Calculated properties

## h-BN, +4.5% [1$\bar{1}$00]/[0001] shear strain
vdW-DF3-opt2 results
remark: doubtful: the differences between the cells may be largely numerical noise or rounding; without LO-TO splitting
top zone-centre optical mode: 1348 cm⁻¹
lab value: unstrained BN (hexagonal, P63/mmc): highest zone-centre phonon 1370 cm⁻¹ (Lorentz oscillator parameters from literature infrared data)

## Li3TiV4O8 in C2/m
r2SCAN+U results
ΔH$_f$: -2.5 eV/atom

## double perovskite ScSr$_2$SbO$_6$ in P2$_1$/c
r2SCAN results
single-axis rms displacement u$_{rms}$ (Sr, 0 K): 0.041 Å
single-axis rms displacement u$_{rms}$ (Sc, 0 K): 0.038 Å
single-axis rms displacement u$_{rms}$ (Sb, 0 K): 0.027 Å
single-axis rms displacement u$_{rms}$ (O, 0 K): 0.059 Å

## SnZn$_2$O$_4$ in I$\bar{4}$2m
HSE06 results
computed bandgap: 2.8 eV

## Ru2HfGa in P4/mmm
r2SCAN results
plasma energy: 4.79 eV
square root of the mean-square Fermi velocity: 5.42 ×10⁵ m/s
resistivity–mean free path product (ρλ): 12.6 ×10⁻¹⁶ Ω m²
ħω_p,min: 4.45 eV
largest principal value of ω$_p$: 4.95 eV
ρλ product along the best axis: 12.1 ×10⁻¹⁶ Ω m²

## NiTi$_4$C$_2$ in Cmcm, aluminum-for-nickel substitution (Al$_{\mathrm{Ni}}$), 1/6 substitution
LDA results
density of states within about 0.4 eV of the Fermi energy: 0.640 states/eV per atom

## MoScO$_4$(010) surface in Pbcn, terminated by 2 O over Mo
r2SCAN+U results
local magnetic moment of the topmost Mo atoms: 0.46 Bohr magnetons

## Al$_2$Si$_4$O$_{12}$(001) surface in P$\bar{1}$, terminated by 2 O over O
r2SCAN+rVV10 results
perpendicular relaxation of the outermost oxygen atoms away from the slab's central plane: 0.01 Å

## AlNdGe$_2$O$_7$ in P2$_1$/c
r2SCAN results
average volume of neodymium atoms by Bader partitioning: 15.7 Å³
average volume of aluminum atoms by Bader partitioning: 3.5 Å³
average volume of germanium atoms by Bader partitioning: 7.7 Å³
average volume of oxygen atoms by Bader partitioning: 14.2 Å³

## Ni2Cu in C2/c, (100) surface, 9.5 Å film
PBEsol results
surface energy γ: 2.5 J/m2

## Rh$_5$BaAs$_3$ in Cmcm
r2SCAN results
average partial charge on barium by Bader partitioning: 1.32 e
average partial charge on rhodium by Bader partitioning: -0.21 e
average partial charge on arsenic by Bader partitioning: -0.09 e

## Mg6CoMnO8 in P4/mmm, at 300 K
r2SCAN+U results
intragrain lattice thermal conductivity along a for a grain size of 100 nm: 12 W/(m·K)
intragrain lattice thermal conductivity along b for a grain size of 100 nm: 12 W/(m·K)
phonon thermal conductivity in the c direction inside one 100 nm grain: 12 W/(m·K)

## SrCa8As6 in R-3, interstitial As
r2SCAN+rVV10 with HSE06 band edges results
emission bandwidth at 300 K for electron capture by a center of charge 0: 0.30 eV

## delafossite CuLaO$_2$ in R$\bar{3}$m, absolute temperature 600 K
r2SCAN results
ω at 50% κ$_{ph}$ accumulation: 38 cm⁻¹
ω at 90% κ$_{ph}$ accumulation: 114 cm⁻¹

## Rh2InGe in Pmmn
r2SCAN results
ρλ along the worst axis: 24.5 ×10⁻¹⁶ Ω m²

## Al3AsSe3 in Cm, at 600 K
r2SCAN+rVV10 results
lattice thermal conductivity: 5.0 W/(m·K)
isotope-pure lattice thermal conductivity (LTC): 5.1 W/(m·K)
lattice thermal conductivity κ$_L$ for 100 nm grains: 3.5 W/(m·K)
phonon thermal diffusivity D$_{ph}$: 3.0 mm²/s
heat capacity at constant volume (C$_v$): 1.66 MJ/(m³ K)
anharmonic linewidth/frequency (heat-capacity-weighted, %): 1.6